Calculated properties

According to r2SCAN, Mg2Sc3CrS8 (R-3m) has a calculated band gap of 1.9 eV. According to AM05, W6IrNi (Pm-3) (on the lattice of Nb6IrNi) has a calculated band gap of 0.0 eV. According to HSE06, α-quartz-type gallium arsenate (P3_121) has a calculated band gap of 5.4 eV. At the r²SCAN+rVV10 level, Sn2Mg2SrCs (P4/nmm) shows a calculated band gap of 0.0 eV. At the HSE06 level, EuAl3AmO7 (Cmm2) shows a calculated band gap of 0.2 eV. According to LDA, zirconium nitride (P-62m) (+2.4% biaxial (0001) strain at constant perpendicular cell length) has a calculated band gap of 0.0 eV. When unstrained ZrN (NaCl type, Fm-3m) is measured, the band gap is 0 eV (a metal, no gap). According to PBE0, orthorhombic perovskite neodymium scandate (remark: 4f levels left out) has a calculated band gap of 6.9 eV. Experiment gives NdScO3 (Pnma) an optical gap of 5.52 eV (extrapolated as a direct edge, at an unstated temperature, by spectroscopic ellipsometry, on a film). At the r2SCAN level, BaSn2IF5 (Pmma) shows a calculated band gap of 2.9 eV. At the PBEsol level, Ir2LaAsSi (I4mm) shows a calculated band gap of 0.0 eV. At the vdW-DF level, hcp titanium shows a calculated band gap of 0.0 eV. As measured, it has a band gap of 0 eV (a metal, no gap). According to r²SCAN0, ordered Ga0.25Al0.75P0.75As0.25 (Pmm2) has a calculated band gap of 2.9 eV. At the HSE06 level, W3La4N10 (I4/mmm) shows a calculated band gap of 0.0 eV. At the r²SCANh level, ordered In0.25Ga0.25Al0.5As0.25P0.25Sb0.5 (P1) shows a calculated band gap of 1.1 eV. According to HSE06, AuHgAg2Cl6 (P1) has a calculated band gap of 1.5 eV. At the WC level, Al3W4 (I4/mmm) shows a calculated band gap of 0.0 eV. According to r²SCAN+rVV10, Rb2BaO2 (P21/c) has a calculated band gap of 2.0 eV.